Computed values

Task: estimate the r²SCAN+U+rVV10 result for BiTiSiO5 (Pna21) (no spin).
Answer: D_calc 5.54 g/cc

Task: estimate the r2SCAN result for D019 Ti3Al.
Answer: D_calc 4.28 g/cc, E_compound − E_competing phases -41 meV per atom, cohesive energy 4.70 eV per atom and total density of states (TDOS) at E_F 0.53 per eV per atom
As measured, it has a density of 4.23 g/cm³ (DO19).

Q: What does r²SCAN+rVV10 give for O13 Sr3 Ta4 (P2_1, #4)?
A: The D_calc is 7.33 g/cc, the E_compound − E_competing phases is 18 meV per atom and the cohesive energy is 7.15 eV per atom.

Task: estimate the r²SCAN+rVV10 result for Cd1 Mg1 S2 (Pmc2_1, #26).
Answer: D_calc 3.51 g/cc, E_compound − E_competing phases 26 meV per atom and cohesive energy 3.54 eV per atom

Q: What does r2SCAN give for NaLaTaMoO6 (P21)?
A: The D_calc is 7.02 g/cc, the E_compound − E_competing phases is 43 meV per atom and the cohesive energy is 6.42 eV per atom.

Q: What does r²SCAN+U give for Ba1 Br2 Ce1 I2 (C2/c, #15)?
A: The D_calc is 4.98 g/cc.

Task: estimate the r2SCAN result for ErAgSe2 (P212121).
Answer: D_calc 7.39 g/cc and E_compound − E_competing phases 7 meV per atom
When it is measured, the density is 7.32 g/cm³ (directly measured, not X-ray density).

Task: estimate the r2SCAN result for KNaAsH (P3m1).
Answer: D_calc 2.325 g/cc, average nearest-neighbour interatomic distance 2.260 angstrom, unit-cell parameter a 5.083 angstrom, c-axis length 4.406 angstrom and average of the 3 shortest interatomic distances from the K site 3.015 angstrom

Q: What does r²SCAN+U give for Ca3 Ir2 La1 Mn2 O12 (P1, #1)?
A: The D_calc is 6.74 g/cc.

Q: What does optB86b-vdW give for Ge1 Se1 Sn1 Te1 (Pmc2_1, #26)?
A: The D_calc is 6.02 g/cc.

Q: What does r²SCAN+rVV10 give for amorphous 79.4ZnO-14.8SiO2-5.8Ga2O3 (mol%) (remark: a learned potential made the glass)?
A: The material density is 4.988 g/cc, the Young's modulus E is 92.037 GPa, the average coordination number of the cations is 4.181, the mean bond distance is 1.927 angstrom and the ΔE_f is -1.888 eV per atom.

Q: What does r2SCAN give for Al4 Eu1 (I4/mmm, #139)?
A: The D_calc is 4.11 g/cc.
Experiment gives Al4 Eu1 (I4/mmm) a density of 3.997 g/cm³ (X-ray density).

Q: What does r2SCAN give for Hf6 In1 N1 (R-3, #148)?
A: The D_calc is 12.68 g/cc, the E_compound − E_competing phases is 67 meV per atom, the cohesive energy is 6.22 eV per atom and the total density of states (TDOS) at E_F is 0.74 per eV per atom.

Task: estimate the r²SCAN+rVV10 result for amorphous Hf54Si25Al21 oxynitride with 30% N (remark: a learned potential made the glass).
Answer: material density 7.078 g/cc, Young's modulus E 156.812 GPa, average coordination number of the cations 5.262, mean bond distance 1.995 angstrom and ΔE_f -2.798 eV per atom

Q: What does r2SCAN give for Ge1 Sb1 Zr1 (P4/nmm, #129)?
A: The D_calc is 7.46 g/cc, the E_compound − E_competing phases is 3 meV per atom, the cohesive energy is 4.68 eV per atom and the total density of states (TDOS) at E_F is 0.32 per eV per atom.

Q: What does r²SCAN+rVV10 give for amorphous 66SiO2-21SrO-13GeO2 (mol%) (remark: a learned potential made the glass)?
A: The material density is 3.094 g/cc, the Young's modulus E is 61.081 GPa, the average coordination number of the cations is 4.575, the mean bond distance is 1.939 angstrom and the ΔE_f is -2.886 eV per atom.

Q: What does r²SCAN+rVV10 give for amorphous Ti55La21Hf14Si10 oxide (remark: a learned potential made the glass)?
A: The material density is 5.151 g/cc, the Young's modulus E is 108.118 GPa, the average coordination number of the cations is 5.899, the mean bond distance is 2.106 angstrom and the ΔE_f is -3.472 eV per atom.

Task: estimate the PBEsol result for CoPt2Pd2 (I4mm).
Answer: D_calc 15.69 g/cc, average nearest-neighbour interatomic distance 2.635 angstrom, unit-cell parameter a 2.705 angstrom, c-axis length 19.16 angstrom and average of the 12 shortest interatomic distances from the Pd site 2.728 angstrom

Q: What does r2SCAN give for Mo2GaC MAX phase (P6_3/mmc, #194)?
A: The D_calc is 8.582 g/cc, the average nearest-neighbour interatomic distance is 2.273 angstrom, the unit-cell parameter a is 3.056 angstrom, the c-axis length is 13.09 angstrom and the average of the 3 shortest interatomic distances from the Mo site is 2.114 angstrom.
Measurements on it find a density of 8.79 g/cm³ (theoretical density from lattice parameters) and a = 3.01, c = 13.18 Å (powder).

Task: estimate the r²SCAN+U result for Co2 La1 O6 Y1 (Pmc2_1, #26).
Answer: D_calc 6.86 g/cc

Task: estimate the r2SCAN result for O2 Pd1 Ru1 (R-3m, #166) (remark: doubtful: two programs disagree under PBEsol).
Answer: D_calc 8.664 g/cc and average of the 6 shortest interatomic distances from the Ru site 2.046 angstrom

Task: estimate the r2SCAN result for Ca1 Hf2 Mn1 Se6 (P-1, #2).
Answer: D_calc 5.80 g/cc, E_compound − E_competing phases 129 meV per atom and cohesive energy 4.78 eV per atom

Task: estimate the r²SCAN+rVV10 result for Bi3 In1 S6 (P2_1/m, #11).
Answer: D_calc 6.12 g/cc and cohesive energy 3.37 eV per atom

Q: What does r2SCAN give for Al1 H6 Y1 (R-3m, #166)?
A: The D_calc is 3.00 g/cc, the E_compound − E_competing phases is 36 meV per atom and the cohesive energy is 3.07 eV per atom.

Task: estimate the r2SCAN result for Na1 Ni1 O4 Sb1 (P2/c, #13).
Answer: D_calc 5.06 g/cc, E_compound − E_competing phases 48 meV per atom and cohesive energy 4.37 eV per atom

Q: What does HSE06 give for C51 O1 (R3, #146)?
A: The D_calc is 3.57 g/cc and the E_compound − E_competing phases is 217 meV per atom.

Task: estimate the r2SCAN result for La2NiPd4Sb3 (P-4m2).
Answer: D_calc 8.67 g/cc

Q: What does r2SCAN give for Be15 Mo1 S16 (I-42m, #121)?
A: The D_calc is 2.57 g/cc, the E_compound − E_competing phases is 114 meV per atom and the cohesive energy is 4.50 eV per atom.

Task: estimate the r2SCAN result for NaCa5GeAsO2 (Pmma).
Answer: D_calc 3.32 g/cc, E_compound − E_competing phases 25 meV per atom and cohesive energy 4.21 eV per atom

Q: What does r2SCAN give for Ta5Mo4Co (P4/mmm)?
A: The D_calc is 13.8 g/cc.

Task: estimate the PBEsol result for Co1 Ni1 Si4 (P4/mmm, #123).
Answer: D_calc 5.03 g/cc, E_compound − E_competing phases -22 meV per atom and total density of states (TDOS) at E_F 0.18 per eV per atom

Q: What does r2SCAN give for B2 O6 Pb2 Zn1 (C2/m, #12)?
A: The D_calc is 7.49 g/cc, the E_compound − E_competing phases is 53 meV per atom and the cohesive energy is 5.25 eV per atom.